First-principles data

Formula; Space group; Functional; Heat of formation [eV/atom]; expt.
fluorite-type PtAl2; Fm-3m; SevenNet-0 (machine-learned potential); -0.95; formation enthalpy -252 kJ/mol (quoted from the de Boer and Pretorius compilations)
ilmenite-type cadmium titanium oxide; -; PBEsol; -2.33; formation enthalpy -1231 kJ/mol (298 K, Barin's thermochemical tables)
rock-salt calcium sulphide; -; PBEsol; -2.21; formation enthalpy -480 kJ/mol (298 K)
Ca2NNa; P-3m1; LDA; -0.75; -
aluminium selenide (Al2Se3); Cc; HSE06; -0.99; formation enthalpy -569 kJ/mol (298 K, thermochemical tables)
Mg5GeSb2; R-3m; r²SCAN; -0.44; -
BaRh3P3; Fmmm; r²SCAN+rVV10; -0.98; -
ZrSc2B6; R-3m; PET-OMAD-S (machine-learned potential); -0.97; -